DFT results

With r2SCAN+U, we obtain for Ca3CoO5 (P4/ncc) a largest local moment of 2.97 Bohr magnetons, a magnetisation μ0M of 0.00 T and an E(lowest non-FM order) − E(FM) of -10 meV per magnetic atom.

With r2SCAN, we obtain for Ni2Mn3O8 (R3m) a mass density of 5.00 g/cm³, a decomposition energy ΔEd (compound minus competing phases) of 89 meV atom⁻¹ and an atomisation energy per atom of 4.93 eV/atom.

Calculations on tetragonal ordered GaP0.4As0.6 (I-4m2, No. 119) (uniaxial strain ∥ [100]: +0.5%) with PET-OMAD-S+D3(BJ) (machine-learned potential) yield an average volume per atom of 21.0 Å³/atom.

With r2SCAN+D4, we obtain for an atomically thin sheet of tetradymite-type Sb2SeTe2 (1L nanosheet) an energy of cleavage of 0.26 J/m2.

With r2SCAN, we obtain for trigonal Au4Ag2Pd3Sb3 (P3m1, No. 156) an average DOS within approximately ±0.4 eV of the Fermi level of 0.475 states/eV per atom.

Calculations on cubic ordered In0.75Ga0.25Sb (P-43m, No. 215) with PET-OMAD-S (machine-learned potential) yield a Vickers hardness (empirical model) of 3.221 GPa, a longitudinal sound velocity vl (polycrystalline) of 3.533 km/s, an isotropic aggregate VS of 1.940 km/s and a Debye temperature from elastic constants of 200.7 K.

With r2SCAN, we obtain for ScCuGe (F-43m) (no spin) a bulk modulus of 107 GPa.

With r2SCAN, we obtain for tetragonal ordered Rb0.75Na0.25Ge (P-4m2, No. 115) an average volume per atom of 37.3 Å³/atom.

With PET-OMat-S+D3(BJ) (machine-learned potential), we obtain for an atomically thin sheet of monoclinic ordered Sb2S0.5Se0.5Te2 (Pm, No. 6) (2-layer-thick film) an energy of cleavage of 0.42 J/m2.

Calculations on NaCl-type MnN with r2SCAN yield an average volume per atom of 9.2 Å³/atom.

With PBEsol, we obtain for 2H-YCuO2 (P63/mmc) an elastic modulus C33 of 287.2 GPa, an elastic modulus C44 of 13.37 GPa and a VRH Poisson's ratio of 0.374.

With r2SCAN, we obtain for a (121) slab of orthorhombic Er3Cu4Ge4 (Immm, No. 71) (remark: on (121), nearest to Cu) an Ea(H2(g) dissociative adsorption, r2SCAN) of 0.23 eV, a H2 dissociation barrier relative to the adsorbed molecule at the r2SCAN level of 0.46 eV, a r²SCAN transition state energy for dissociative chemisorption of H2 of 0.23 eV and an adsorption energy ΔE_ads of H2 dissociated into neighboring fragments, calculated with r2SCAN of -0.21 eV.

With r2SCAN, we obtain for tetragonal Rb3Mn2CAs2 (I4/mmm, No. 139) a largest local moment of 4.11 Bohr magnetons, a magnetisation μ0M of 0.00 T and an E(lowest non-FM order) − E(FM) of -366 meV per magnetic atom.

With PW91, we obtain for cubic BN (F-43m, No. 216) ((111) biaxial strain, ε = -1%) a harmonic mean of the directional hole effective masses of 0.525 m0, a strain energy of 4.101 meV atom⁻¹ and an average in-plane stress (σxx + σyy)/2 (tensile > 0) of -10.83 GPa.

With r2SCAN, we obtain for monoclinic RuReO4 (C2/m, No. 12) a mass density of 9.14 g/cm³, a decomposition energy ΔEd (compound minus competing phases) of 31 meV atom⁻¹, an atomisation energy per atom of 5.64 eV/atom and a DOS(EF) of 0.31 per eV per atom.

When GeP (C2/m) is measured, the volume is 20.75 Å³/atom (90 K, diffraction). Calculations on tetragonal GeP with r2SCAN yield an average volume per atom of 17.9 Å³/atom.